Computed values

## Dy4SnTe3 (space group I4/mmm)
r2SCAN results
density: 8.16 g/cm³
energy above competing phases: -1 meV/atom
states at Fermi level: 0.38 per eV per atom

## ZnNiOS (space group P63mc)
r2SCAN results
bulk modulus: 114 GPa

## HfTaC2 (space group P4/nmm), (100) surface, 8.0 Å film
r2SCAN results
density of states within about 0.2 eV of the Fermi level: 0.287 states/eV per atom

## Ba2CaTc2N6 (space group C2/m)
r2SCAN shifted to the HSE06 gap results
refractive index at 589 nm (at 14° from c): 2.26
refractive index at 589 nm (along b): 2.68
refractive index at 589 nm (at 18° from a): 2.69

## Hf2Ge0.75Si0.25 (space group I4/mcm), disordered solid solution
r2SCAN results
mixing energy: 0.7 meV/atom
interaction parameter: 0.012 eV per shared site
density: 12.17 g/cm³
volume above Vegard's law: 0.0 %

## Mg2ZnGa3 (space group Cm)
r2SCAN results
field gradient Vzz (Zn): -2.22 ×10²¹ V/m²
field gradient's asymmetry (Zn): 0.31
quadrupole coupling size (Zn): 6.55 MHz
highest NQR line (Zn): 1.93 MHz

## Ba2MgBiSb (space group Cmc21), La on the Ba site, 4a position (0, 0.03, 0), optimal growth conditions for forming this defect
r2SCAN+rVV10 with HSE06 band edges results
remark: further charges may be stable
formation energy with Fermi level at valence band top (charge +1): -0.67 eV
formation energy with Fermi level at valence band top (charge 0): 0.50 eV

## Nb3Ir4Ga (space group P4/mmm)
r2SCAN results
states at the Fermi level per eV per atom of its element (Nb 4d): 0.97
states at the Fermi level per eV per atom of its element (Ir 5d): 0.36
states at the Fermi level per eV per atom of its element (Ga 4s): 0.013
states at the Fermi level per eV per atom of its element (Ga 4p): 0.10

## ordered Cd0.5Hg0.5Se (space group P-4m2), 1/1 superlattice
r2SCAN results
bulk modulus: 51 GPa

## BaGaAlSe4 (space group P4/nbm), p-type conduction
HSE06+SOC results
Seebeck coefficient at 300 K (doping 1e+18 per cm³): 536 μV/K
Seebeck coefficient at 300 K (doping 1e+19 per cm³): 343 μV/K
Seebeck coefficient at 300 K (doping 1e+20 per cm³): 177 μV/K
Seebeck coefficient at 300 K (doping 1e+21 per cm³): 56 μV/K

## C10H10Br2HgN6O2 (space group P-1)
r2SCAN+rVV10 results
electrons per atom (filled shells, N 2p): 3.6
band centre from the valence band top (filled shells, N 2p): -4.76 eV
electrons per atom (filled shells, H 1s): 0.6
band centre from the valence band top (filled shells, H 1s): -6.75 eV
electrons per atom (filled shells, Br 4p): 5.5
band centre from the valence band top (filled shells, Br 4p): -1.61 eV

## Ba2ZnO2F2 (space group I4/mmm)
r2SCAN results
formation energy: -3.02 eV per atom

## AlSb (space group F-43m)
vdW-DF-cx results
elastic constant C33: 80.4 GPa
elastic constant C44: 37.5 GPa
elastic constant C66: 37.5 GPa
expt.: C44 41.6 GPa (300 K)

## Ti3ZnC2 MAX phase
r2SCAN results
plasma frequency: 3.56 eV
rms Fermi velocity: 4.36 ×10⁵ m/s
resistivity times mean free path: 17.6 ×10⁻¹⁶ Ω m²
lowest plasma frequency: 1.78 eV
highest plasma frequency: 4.18 eV
resistivity times mean free path along best axis: 13.1 ×10⁻¹⁶ Ω m²

## YRuCu (space group Imma)
PET-OMat-S (machine-learned potential) results
shear modulus (Hill average): 40.64 GPa
Young's modulus (Hill average): 109.8 GPa
Poisson's ratio (Hill average): 0.351
longitudinal speed of sound in a polycrystal: 4.663 km/s
transverse speed of sound in a polycrystal: 2.233 km/s
elastic Debye temperature: 289.5 K

## Ta2AlC MAX phase (space group P63/mmc)
r2SCANh results
bulk modulus: 209 GPa
expt.: bulk modulus 251 GPa (by compression in a diamond-anvil cell)